formula  symmetry  system  functional  remark  result  experiment
Cd2SrBr6  P-62m  -  PBEsol+D3  -  electron band mass 0.16 mₑ  -
double perovskite Sr₂AlNbO₆  -  -  MS2  -  volume 11.9 Å³/atom  -
Au2SnSb  P4/mmm  -  MS-PBEl  -  electronic density of states near the Fermi level (within about 0.2 eV) 0.430 states/eV per atom; average band velocity magnitude at EF 11.81 10⁵ m/s  -
triclinic CaSi₂O₅  -  at 300 K  r2SCAN  -  lattice heat conductivity 6.7 W/mK; κL (isotopically pure) 6.8 W/mK; lattice thermal conductivity κL for 100 nm grains 4.8 W/mK; phonon thermal diffusivity 2.6 mm²/s; CV/V 2.56 MJ/(m³ K); Cv-weighted anharmonic phonon linewidth as % of frequency 1.3  -
Y₆Sb₅Se  C2/m  -  r2SCAN+rVV10  -  optical reflectivity R at 450 nm 37 %; optical reflectivity R at 550 nm 38 %; optical reflectivity R at 633 nm 38 %; optical reflectivity R at 650 nm 38 %  -
Ba2PtSn2  C2/m  -  r2SCAN  -  DOS at the Fermi level (SOC included) 0.51 per eV per atom  -
Hf₃SiC  Cmcm  -  r2SCAN+SOC  -  calculated energy band gap 0.00 eV  -
Sn5Se3Te2  Immm  -  r2SCAN  -  volume 29.3 Å³/atom  -
K₂ZnNp₃O₁₂  C2/m  -  HSE06  -  calculated Eg^dir 2.89 eV  -
vaterite CaCO₃ (Ama2 model)  -  -  r2SCAN+SOC  -  valence-band spin splitting 0.00 meV; SOC-induced conduction-band spin splitting 0.00 meV  -
Ti₂W₃Re₂Os  R-3m  -  r2SCAN  -  crystallographic density Dx 16.52 g/cm^3; energy relative to competing phases 59 meV atom⁻¹; cohesive energy Ec 7.36 eV atom⁻¹; density of states at the Fermi level 0.33 per eV per atom  -
W₅Fe  P4/mmm  -  MACE-MPA-0 (machine-learned potential)  without LO-TO splitting  highest Γ-point phonon frequency 225 cm^-1  -
Ac₂MnO₂Se₂  P-4m2  -  r2SCAN  -  energy above the hull (EAH) 0.0 meV atom⁻¹; cohesive energy Ec 5.70 eV atom⁻¹; crystallographic density Dx 7.23 g/cm^3; DFT+SOC formation energy -2.692 eV atom⁻¹  -
Ca₂TiS₂Se₂  I4/mmm  -  r2SCAN+rVV10  -  electronic density of states near the Fermi level (within about 0.2 eV) 0.160 states/eV per atom  -
perovskite SrFeO₃  -  -  HSE06  -  electronic density of states near the Fermi level (within about 0.4 eV) 0.078 states/eV per atom; degree of spin polarisation around EF 98.74 %; frequency of the highest optical mode at Γ in the computed cell 534.4 cm^-1; maximum local spin moment 3.638 μ_B  ordered moment = 2.96 μB (cubic perovskite, single crystal, for Fe, 2 K, single-crystal neutron diffraction)
Sr3Ir8B6  Fmmm  -  r2SCAN  -  Sr-4d N(EF) per eV per Sr atom 0.12; Ir-5d N(EF) per eV per Ir atom 0.23; B-2p N(EF) per eV per B atom 0.13  -
a-As₁₅Sb₁₉Se₆₆  -  -  r2SCAN+rVV10  a learned potential made the glass  isochoric specific heat capacity from harmonic phonons at 500 K 0.284 J/(g K); isochoric specific heat capacity from harmonic phonons at 600 K 0.285 J/(g K)  -
Sn₂GeSi  I-42d  at 600 K  r2SCAN  -  lattice heat conductivity 25 W/mK; κL (isotopically pure) 26 W/mK; lattice thermal conductivity κL for 100 nm grains 5.9 W/mK; phonon thermal diffusivity 17 mm²/s; CV/V 1.45 MJ/(m³ K); Cv-weighted anharmonic phonon linewidth as % of frequency 1.0  -
HfZnIn  P-6m2  -  r2SCAN  -  D(EF) 0.32 per eV per atom  -
MnFe2Pt3  P2/m  -  PBEsol  not the ground state  bulk modulus B 207 GPa  -
tetragonal CuInS₂(110) on monoclinic LaTaO₄(100)  -  -  r2SCAN+rVV10 with HSE06 band edges  -  VBO (CuInS₂ − LaTaO₄) 2.88 eV; CBO (CuInS₂ − LaTaO₄) -0.930 eV  -
cubic Laves phase EuRh₂  -  -  r2SCAN  metallic, and in good metals electrons carry most of the heat  Wiedemann–Franz estimate of the electron thermal conductivity in PBEsol at 300 K 28 W/mK; ratio of bulk modulus to shear modulus 2.88; speed of longitudinal sound waves 4.29 km/s; transverse sound velocity 2.09 km/s; Debye velocity 2.35 km/s; Debye temperature θD 266 K; κph,min 0.68 W/mK  -
a-In₁₉Ge₃₀Te₃₆S₁₅  -  -  r2SCAN with HSE06's shift  a learned potential made the glass  refractive index at 1550 nm 4.267  -
CrTeSe₄  C2/m  at 300 K  r2SCAN+rVV10  -  median velocity of phonons carrying heat along the worst-conducting direction 0.86 km/s; κ-weighted median phonon lifetime for transport along the least conductive direction 41 ps  -
ScGaAl₂N₄  Cmmm  +1.5% uniaxial strain along [100], other dimensions held  PBEsol  -  lowest Γ-point phonon frequency excluding acoustic modes (imaginary reported as negative) 164.8 cm^-1  -
ZrTaMoIr  F-43m  193Ir Mössbauer spectroscopy  r2SCAN  -  Ir Mössbauer isomer shift with respect to iridium metal 1.32 mm/s; Ir quadrupole splitting 0.00 mm/s  -
Ca₂LaVN₄  Pmn2₁  -  r2SCAN  signs depend on the cell's orientation  electronic part of the linear electro-optic coefficient r33 -1.68 pm/V; electronic part of the linear electro-optic coefficient r23 0.81 pm/V; electronic part of the linear electro-optic coefficient r13 0.94 pm/V; electronic part of the linear electro-optic coefficient r51 1.01 pm/V; electronic part of the linear electro-optic coefficient r42 0.76 pm/V  -
Ba₂PdSe  Cmcm  -  r2SCAN+rVV10  -  L* 61; a* -5; CIE b* 4; chroma in the CIE L*a*b* colour space 6  -
Ti₃Pt₂NiSi₃  Imm2  -  PBEsol  -  ΔEf -0.91 eV atom⁻¹  -
HfNi₄  I4/m  -  LDA  -  electronic density of states near the Fermi level (within about 0.2 eV) 1.089 states/eV per atom  -
AgScNpSe₄  Imma  -  r2SCAN+rVV10  -  magnitude of the Np spin magnetic moment with spin-orbit coupling 2.90 μ_B  -
Y₂Pd₃Ga₅  Ibam  -  r2SCAN  -  optical reflectivity R at 450 nm 43 %; optical reflectivity R at 550 nm 47 %; optical reflectivity R at 633 nm 56 %; optical reflectivity R at 650 nm 56 %  -